Formula	Space group	System	Theory	Average volume per atom [Å^3/atom]	experimental value
AlIn2N3	P-3m1, no. 164	-	GGA-PBE	11.5	-
gray tin (Sn)	-	+4.5% (001) biaxial strain	PET-OMAD-S (machine-learned potential)	35.7	unstrained Sn (Fd-3m): volume = 34.19 Å³/atom (diffraction)
MoTi3	Immm, no. 71	-	r²SCAN	16.6	-
GeRh2Sr	R-3m, no. 166	-	r²SCAN	18.4	-
Se3TaTl	P63mc, no. 186	-	HSEsol	26.6	-
Na2InNpO6	P21/c	-	r²SCAN	12.9	-
nickeline (AsNi)	-	-	SCAN	13.8	volume = 14.07 Å³/atom (diffraction)
FeSiTh	P4/nmm, no. 129	-	r²SCAN	19.2	-
KHF2	Pnnm	-	r²SCAN	16.1	KHF2 (I4/mcm): volume = 13.68 Å³/atom (diffraction)
BeClN3	Pnna, no. 52	-	r2SCAN+rVV10	17.8	-
Ti3Mo2Mn10Al5	C2/m	-	r²SCAN	14.3	-
RbTiCl3	Cm	-	r2SCAN+rVV10	25.5	-